r2SCAN+U run on Rb3Na2PuF9 [P-3m1] finished: volume = 18 Å³/atom
r2SCAN run on CuZn13 [C2/m] finished: number of electrons in occupied 3d states per Cu atom = 9.8, occupied Cu 3d band center relative to the Fermi level = -4.18 eV, number of electrons in occupied 3d states per Zn atom = 10, occupied Zn 3d band center relative to the Fermi level = -8.17 eV
r2SCAN run on Sc4ZnS2 [Cmcm] finished: elastic shear modulus = 45.7 GPa, E = 117 GPa, Poisson's ratio σ = 0.28, ρ = 3.75 g/cm3, bulk modulus of elasticity = 88.0 GPa, A_U = 1.0
r2SCAN+rVV10 run on C18H24Au2Cl2N8P2 [P-1] finished: K_0 = 12 GPa
r2SCAN run on beta-silicon nitride, defect pair of O in an interstitial position and a vacancy on the Si sublattice (remark: the host may rearrange around v_Si–O_i(-6); v_Si–O_i(-6) may not be converged; v_Si–O_i can rearrange into a lower defect; v_Si(-4) may not be converged; v_Si can rearrange into a lower defect; the host may rearrange around O_i(-2)) finished: E_bind (positive if bound) for (V_Si–O_i)⁶⁻ from V_Si⁴⁻ + O_i²⁻ = -1.86 eV
HSE06 run on α-quartz SiO2 [P3221], Zr on Si's site next to a vacancy of Si (remark: a lower state of Zr_Si–v_Si(+1) may be missing; Zr_Si–v_Si can rearrange into a lower defect; shallow levels aren't counted) finished: q_max (most positive stable charge) = 1 e
r2SCAN run on SnGe11 [Pmm2], neutral antisite Sn on the Ge sublattice (site 5 of 7), 24-atom supercell finished: electronic DOS in a window of about ±0.4 eV centered on the Fermi energy = 0.030 states/eV per atom
r2SCAN+SOC run on Zn4OF6 [P4_2/nmc], p-type carriers finished: S (900 K, doping 1e+18 cm⁻³) = 872 uV/K, S (900 K, doping 1e+19 cm⁻³) = 673 uV/K, S (900 K, doping 1e+20 cm⁻³) = 475 uV/K, S (900 K, doping 1e+21 cm⁻³) = 277 uV/K
r2SCAN run on Ca2[B3O4(OH)4]Cl [P2_1/c] finished: minimum H–O interatomic distance = 0.96 Å, minimum B–O interatomic distance = 1.35 Å, minimum H–Cl interatomic distance = 2.15 Å, minimum Ca–O interatomic distance = 2.36 Å
LDA+SOC run on Rb2PdH6 [Fm-3m], -0.5% (001) biaxial strain (remark: doubtful) finished: hole effective mass (harmonic mean over directions) = 1.897 m_e
LDA run on Pb2CdSnTe4 [P-1] (remark: doubtful: it includes the strain energy of another functional's geometry) finished: energy relative to the Cmmm ordering = -8.515 meV atom⁻¹
r2SCAN run on benitoite (BaTiSi3O9) finished: K_0 = 120 GPa; vs measured: bulk modulus 117.9 GPa (benitoite, low-pressure hexagonal, single crystal, single-crystal X-ray diffraction compression)
r2SCAN+SOC run on CsAlF4·2H2O [C2/c], p-type carriers (remark: The holes are so heavy that they may hop rather than move in bands, which the calculation assumes) finished: highest power factor normalised by the relaxation time at 300 K = 5.1 ×10¹⁰ W/(m K² s), highest power factor normalised by the relaxation time at 600 K = 5.5 ×10¹⁰ W/(m K² s), highest power factor normalised by the relaxation time at 900 K = 5.7 ×10¹⁰ W/(m K² s)
r2SCAN+rVV10 with HSE06 band edges run on Al2BiSb [I-42d], vacancy on the Bi sublattice, growth conditions most conducive to defect formation (remark: further charges may be stable) finished: ΔE_f(q = +3) with the Fermi energy at the VBM = 3.11 eV, ΔE_f(q = +2) with the Fermi energy at the VBM = 3.02 eV, ΔE_f(q = +1) with the Fermi energy at the VBM = 2.72 eV, ΔE_f(q = 0) with the Fermi energy at the VBM = 3.27 eV, ΔE_f(q = -1) with the Fermi energy at the VBM = 3.66 eV, ΔE_f(q = -2) with the Fermi energy at the VBM = 4.49 eV
r2SCAN+D3 run on PbVO3Cl [Pnma] finished: a = 10.058 Å, b lattice parameter = 5.251 Å, c-axis lattice parameter = 7.136 Å; vs measured: a = 10.03, b = 5.273, c = 7.173 Å (295 K, powder X-ray diffraction, on the paper's own axes)
r2SCAN run on LaPtCuAl5 [Imm2] finished: elastic modulus c11 = 180 GPa, elastic modulus c12 = 72.2 GPa, elastic modulus c13 = 52.7 GPa, elastic modulus c22 = 190 GPa, elastic modulus c23 = 68.4 GPa, elastic modulus c33 = 182 GPa
r2SCAN+rVV10 run on C10H12AgN5O3 [C2/c] finished: avg. Bader vol. (Ag) = 24.1 Å^3, avg. Bader vol. (C) = 9.7 Å^3, avg. Bader vol. (O) = 15.3 Å^3, avg. Bader vol. (N) = 13.2 Å^3, avg. Bader vol. (H) = 5.5 Å^3
PBEsol run on InAl4Sb4As [R3m] finished: E_f = -0.1 eV per atom
r2SCAN run on FeIr4Al5 [P4/mmm] finished: g(E_F) = 0.15 per eV per atom
r2SCAN run on Gd4RhIn [F-43m] finished: number of electrons in occupied 5s states per In atom = 1.1, occupied In 5s band center relative to the Fermi level = -5.60 eV, number of electrons in occupied 5p states per In atom = 2.3, occupied In 5p band center relative to the Fermi level = -1.99 eV
r2SCAN+U run on LiFeF3 [P21/m] finished: hole effective mass along the a axis = 6.8 m_e
r2SCAN+rVV10 run on NaMg2(SO3)2(OH)·H2O [P-1] finished: rms displacement of H along the a axis at 298 K = 0.151 Å, rms displacement of H along the b axis at 298 K = 0.152 Å, rms displacement of H along c at 298 K = 0.170 Å, rms displacement of S along the a axis at 298 K = 0.089 Å, rms displacement of S along the b axis at 298 K = 0.091 Å, rms displacement of S along c at 298 K = 0.095 Å
r2SCAN+rVV10 with HSE06 band edges run on Y4GeTe4 [C2/m], Ge-site B, growth conditions most conducive to defect formation (remark: further charges may be stable) finished: formation energy (E_F = E_g/2) = 2.44 eV
r2SCAN+rVV10 run on Sr2LaSe3 [C2/m] finished: Sr 4d projected DOS at the Fermi level (states/eV per Sr atom) = 0.35, La 5d projected DOS at the Fermi level (states/eV per La atom) = 1.04, La 4f projected DOS at the Fermi level (states/eV per La atom) = 0.15, Se 4p projected DOS at the Fermi level (states/eV per Se atom) = 0.047
r2SCAN run on Ti2MnGa [P4/mmm] finished: number of electrons in occupied 3d states per Ti atom = 2.9, occupied Ti 3d band center relative to the Fermi level = -2.05 eV, number of electrons in occupied 3d states per Mn atom = 6.0, occupied Mn 3d band center relative to the Fermi level = -1.81 eV, number of electrons in occupied 4s states per Ga atom = 1.2, occupied Ga 4s band center relative to the Fermi level = -7.23 eV
r2SCAN+rVV10 run on C20H36Sn2 [P-1] finished: elastic modulus c11 = 20.6 GPa, elastic modulus c12 = 7.2 GPa, elastic modulus c13 = 6.6 GPa, elastic modulus c22 = 17.2 GPa, elastic modulus c23 = 6.3 GPa, elastic modulus c33 = 18.6 GPa
r2SCAN run on V12PtAl3 [Pmmm] finished: E_f = -0.3 eV per atom
PET-OMAD-S+D3(BJ) (machine-learned potential) run on MgZnS2 [Pmc2_1], -2.4% uniaxial strain parallel to [010] finished: strain-induced change in total energy = 2.309 meV atom⁻¹, uniaxial stress (tension positive) = -1.475 GPa
PBEsol run on V10InGa [C2/m] finished: volume = 14 Å³/atom
r2SCAN+rVV10 run on LaSc3Te6 [P2_1/m] finished: calculated minimum vertical gap between the valence and conduction bands = 0.25 eV, calculated electronic band gap E_g with SOC included = 0.13 eV
r2SCAN with HSE06 band edges run on Zn2WO4 [C2/c], vacancy on the Zn sublattice, growth conditions most conducive to defect formation finished: formation energy (E_F = E_g/2) = 1.00 eV
r2SCAN run on ThRhSiH [P4/nmm] finished: minimum Rh–Si interatomic distance = 2.42 Å, minimum Th–H interatomic distance = 2.42 Å